compound	volume of the unit cell (experimental)
ZnNi (Pm-3m, Z = 1, diffraction)	24.6 Å³, or 12.30 Å³ per atom
LuIn3 (Pm-3m, Z = 1, diffraction)	94.36 Å³, or 23.59 Å³ per atom
TaAl3 (D0_22, I4/mmm, 8 atoms per cell)	126.9 Å³, or 15.87 Å³ per atom
Nb2InC (P63/mmc, Z = 2, 293 K, powder XRD)	124.8 Å³, or 15.60 Å³ per atom
Y11Ni60C6 (Im-3m, Z = 2, cubic)	1953 Å³, or 12.68 Å³ per atom
Ir3Zr5 (Mn5Si3-type superstructure, tripled c, P6122, 48 atoms per cell)	926.5 Å³, or 19.30 Å³ per atom
UB2 (AlB2 type, P6/mmm, Z = 1)	33.89 Å³, or 11.30 Å³ per atom
Th2Zn (CuAl2 type (C16), I4/mcm, Z = 4, X-ray powder diffraction)	325.8 Å³, or 27.15 Å³ per atom
CuV2S4 (spinel, Fd-3m, Z = 8)	948.1 Å³, or 16.93 Å³ per atom
HfP (hexagonal, P63/mmc, Z = 4)	142.8 Å³, or 17.85 Å³ per atom
BeCo (cP2, Pm-3m, 2 atoms per cell)	17.98 Å³, or 8.99 Å³ per atom
BaTiO3 (cubic perovskite, Pm-3m, Z = 1, above 125 C)	64.43 Å³, or 12.89 Å³ per atom